Values from experiment

ZnSeO4 (Cmcm, Z = 4, powder, 302 K) | lab-measured | volume of the unit cell 294 Å³
BeSiN2 (Pna21, Z = 4, diffraction) | lab-measured | volume of the unit cell 134 Å³
Mo6Se8 (R-3, hexagonal axes, 42 atoms per cell) | lab-measured | volume of the unit cell 884 Å³
Mg3Ca(CO3)4 (huntite, rhombohedral, R32, hexagonal axes, 60 atoms per cell) | lab-measured | volume of the unit cell 611 Å³
VAgP2S6 (P2/c, Z = 2, diffraction) | lab-measured | volume of the unit cell 410 Å³
GeTe (rock salt, Fm-3m, 8 atoms per cell) | lab-measured | volume of the unit cell 216 Å³
LiH8C4ClO2 (P212121, Z = 4, 100 K, diffraction) | lab-measured | volume of the unit cell 628 Å³
CuH4C4O6 (P21212, 60 atoms per cell, 200 K, diffraction) | lab-measured | volume of the unit cell 525 Å³
CdHg(CNS)4 (I-4, 28 atoms per cell) | lab-measured | volume of the unit cell 553 Å³
C5H11ClNO2 (P-1, 40 atoms per cell, 120 K, diffraction) | lab-measured | volume of the unit cell 373 Å³
SrHI (PbFCl type, P4/nmm, 6 atoms per cell) | lab-measured | volume of the unit cell 161 Å³
GdI3O9 (P21/c, Z = 4, diffraction) | lab-measured | volume of the unit cell 805 Å³
Fe2O3 (R-3c, hexagonal axes, 30 atoms per cell, 295 K, powder XRD) | lab-measured | volume of the unit cell 304 Å³
C (diamond, Fd-3m, 8 atoms per cell, 293 K) | lab-measured | volume of the unit cell 45 Å³
K7TaS6O24 (R-3, hexagonal axes, 114 atoms per cell, diffraction) | lab-measured | volume of the unit cell 1800 Å³
Ba3GeS5 (Pnma, Z = 4, 296 K, diffraction) | lab-measured | volume of the unit cell 990 Å³
PrPt5 (CaCu5 type, P6/mmm, 6 atoms per cell, approximate value) | lab-measured | volume of the unit cell 109 Å³
MgZn2 (C14, P63/mmc, Z = 4) | lab-measured | volume of the unit cell 197 Å³
MnBPbO4 (Pnma, Z = 4, 299 K, diffraction) | lab-measured | volume of the unit cell 344 Å³
Nb (Im-3m, 2 atoms per cell, diffraction) | lab-measured | volume of the unit cell 36 Å³
Co3Sn2S2 (rhombohedral shandite-type, R-3m, hexagonal axes, Z = 3, 10 K, hexagonal setting, neutron powder diffraction) | lab-measured | volume of the unit cell 326 Å³
RbAgF3 (tetragonal distorted perovskite, I4/mcm, 20 atoms per cell) | lab-measured | volume of the unit cell 339 Å³
PrGa (Cmcm, 8 atoms per cell, diffraction) | lab-measured | volume of the unit cell 212 Å³
YbPt3 (Pm-3m, 4 atoms per cell, diffraction) | lab-measured | volume of the unit cell 67 Å³
C3H3O2N2 (Cc, 80 atoms per cell, 90 K, diffraction) | lab-measured | volume of the unit cell 746 Å³
Y5Ge3 (D8_8 (Mn5Si3 type), P63/mcm, 16 atoms per cell, powder x-ray diffraction) | lab-measured | volume of the unit cell 395 Å³
CoFe2O4 (spinel, Fd-3m, Z = 8) | lab-measured | volume of the unit cell 599 Å³
KCa7Si3O12F3 (P31c, Z = 2, 298 K, diffraction) | lab-measured | volume of the unit cell 673 Å³
Tm2Te4O11 (C2/c, Z = 4, diffraction) | lab-measured | volume of the unit cell 961 Å³
LiAlO2 (R-3m, hexagonal axes, 12 atoms per cell, powder, X-ray diffraction) | lab-measured | volume of the unit cell 97 Å³
GaPd (P213, Z = 4, powder X-ray diffraction) | lab-measured | volume of the unit cell 117 Å³
C8H6N2O5W (P-1, Z = 2, 153 K, diffraction) | lab-measured | volume of the unit cell 542 Å³